First-principles data

formula & symmetry & system & method & result & experimental value \\
\hline
SnAuLi2 & F-43m & - & PET-OMAD-S (machine-learned potential) & lowest Γ-point phonon frequency excluding acoustic modes (imaginary reported as negative) 115.5 cm-1; direction-averaged CLTE at 300 K 21.03 ppm/°C; Grüneisen γ(300 K) 1.756; molar heat capacity at constant pressure and 300 K 93.88 J/(mol K); entropy at 298.15 K 135.80 J/(mol K) & - \\
AlB2-type MgB2 & P6/mmm & - & PET-OMAD-S (machine-learned potential) & lowest Γ-point phonon frequency excluding acoustic modes (imaginary reported as negative) 326.8 cm-1; direction-averaged CLTE at 300 K 5.572 ppm/°C; linear thermal expansivity normal to the c-axis at 300 K 5.252 ppm/°C; linear thermal expansion coefficient parallel to the c axis at 300 K 6.211 ppm/°C; Grüneisen γ(300 K) 0.887; molar heat capacity at constant pressure and 300 K 48.15 J/(mol K) & linear thermal expansion coefficient = 8.1 10⁻⁶/K, linear thermal expansion coefficient = 5.4 10⁻⁶/K (in the basal plane, 250 K, neutron powder diffraction), linear thermal expansion coefficient = 11.4 10⁻⁶/K (AlB2 type, along c, 298 K), heat capacity = 11.43 cal/(mol K) (293 K) \\
MoTaC2 & P-3m1 & - & DFT-PBEsol & lowest Γ-point phonon frequency excluding acoustic modes (imaginary reported as negative) 144.4 cm-1; direction-averaged CLTE at 300 K 5.940 ppm/°C; linear thermal expansivity normal to the c-axis at 300 K 8.106 ppm/°C; linear thermal expansion coefficient parallel to the c axis at 300 K 1.609 ppm/°C; Grüneisen γ(300 K) 1.953; molar heat capacity at constant pressure and 300 K 79.36 J/(mol K) & - \\
PbLu3C & Pm-3m & - & PET-OMAD-S (machine-learned potential) & lowest Γ-point phonon frequency excluding acoustic modes (imaginary reported as negative) 84.90 cm-1; direction-averaged CLTE at 300 K 9.176 ppm/°C; Grüneisen γ(300 K) 1.343; molar heat capacity at constant pressure and 300 K 116.35 J/(mol K); entropy at 298.15 K 199.05 J/(mol K) & - \\
ordered AlP0.5As0.5 & P-4m2 & - & DFT-PBEsol & lowest Γ-point phonon frequency excluding acoustic modes (imaginary reported as negative) 83.68 cm-1; direction-averaged CLTE at 300 K 3.433 ppm/°C; Grüneisen γ(300 K) 0.498; molar heat capacity at constant pressure and 300 K 42.84 J/(mol K); entropy at 298.15 K 48.88 J/(mol K) & - \\
wurtzite CdS & P63mc & 1.5 GPa & DFT-PBEsol & lowest Γ-point phonon frequency excluding acoustic modes (imaginary reported as negative) 39.12 cm-1; Grüneisen γ(300 K) 0.230; molar heat capacity at constant pressure and 300 K 46.06 J/(mol K); entropy at 298.15 K 72.50 J/(mol K) & CdS (P63mc) at ambient pressure: Grüneisen parameter = 0.49 (298 K), heat capacity = 47.6 J/(mol K) (300 K); CdS (wurtzite, P63mc) at ambient pressure: standard entropy = 71 J/(mol K) (298 K) \\
ordered Hg0.5Zn0.5S & P3m1 & - & DFT-PBEsol & lowest Γ-point phonon frequency excluding acoustic modes (imaginary reported as negative) 36.91 cm-1; direction-averaged CLTE at 300 K 4.278 ppm/°C; linear thermal expansivity normal to the c-axis at 300 K 5.401 ppm/°C; linear thermal expansion coefficient parallel to the c axis at 300 K 2.030 ppm/°C; Grüneisen γ(300 K) 0.487; molar heat capacity at constant pressure and 300 K 46.22 J/(mol K) & - \\
Al2InAs3 & P3m1 & - & PET-OMAD-S (machine-learned potential) & lowest Γ-point phonon frequency excluding acoustic modes (imaginary reported as negative) 43.31 cm-1; direction-averaged CLTE at 300 K 3.822 ppm/°C; linear thermal expansivity normal to the c-axis at 300 K 4.167 ppm/°C; linear thermal expansion coefficient parallel to the c axis at 300 K 3.131 ppm/°C; Grüneisen γ(300 K) 0.463; molar heat capacity at constant pressure and 300 K 136.98 J/(mol K) & - \\
C54 TiSi2 & - & 12 GPa & DFT-PBEsol & lowest Γ-point phonon frequency excluding acoustic modes (imaginary reported as negative) 205.2 cm-1; direction-averaged CLTE at 300 K 6.400 ppm/°C; Grüneisen γ(300 K) 1.437; molar heat capacity at constant pressure and 300 K 63.00 J/(mol K); entropy at 298.15 K 54.93 J/(mol K) & TiSi2 (Fddd) at ambient pressure: linear thermal expansion coefficient = 12.5 10⁻⁶/K, heat capacity = 65.49 J/(mol K) (298 K); TiSi2 (orthorhombic, Fddd) at ambient pressure: standard entropy = 61.1 J/(mol K) (298 K) \\
Mg2Pb & Fm-3m & - & PET-OMAD-S (machine-learned potential) & lowest Γ-point phonon frequency excluding acoustic modes (imaginary reported as negative) 174.7 cm-1; direction-averaged CLTE at 300 K 25.37 ppm/°C; Grüneisen γ(300 K) 2.005; molar heat capacity at constant pressure and 300 K 74.70 J/(mol K); entropy at 298.15 K 115.35 J/(mol K) & linear thermal expansion coefficient = 21.5 10⁻⁶/K (298 K), heat capacity = 72.43 J/(mol K) (300 K), standard entropy = 119.3 J/(mol K) (298 K) \\
NiRuTiSi2 & I-4m2 & - & PET-OMAD-S (machine-learned potential) & lowest Γ-point phonon frequency excluding acoustic modes (imaginary reported as negative) 131.2 cm-1; direction-averaged CLTE at 300 K 8.977 ppm/°C; Grüneisen γ(300 K) 1.857; molar heat capacity at constant pressure and 300 K 109.50 J/(mol K); entropy at 298.15 K 130.20 J/(mol K) & - \\
Lu & P63/mmc & - & DFT-PBEsol & lowest Γ-point phonon frequency excluding acoustic modes (imaginary reported as negative) 72.34 cm-1; direction-averaged CLTE at 300 K 8.873 ppm/°C; linear thermal expansivity normal to the c-axis at 300 K 5.806 ppm/°C; linear thermal expansion coefficient parallel to the c axis at 300 K 15.01 ppm/°C; Grüneisen γ(300 K) 0.866; molar heat capacity at constant pressure and 300 K 25.86 J/(mol K) & linear thermal expansion coefficient = 9.9 10⁻⁶/K (hcp, 297 K, polycrystal average), linear thermal expansion coefficient = 4.8 10⁻⁶/K (in the basal plane, 295 K, CRC Handbook rare-earth table), linear thermal expansion coefficient = 20 10⁻⁶/K (along c, 293 K), Grüneisen parameter = 1.15 (hcp), heat capacity = 26.9 J/(mol K) (hcp, 298 K) \\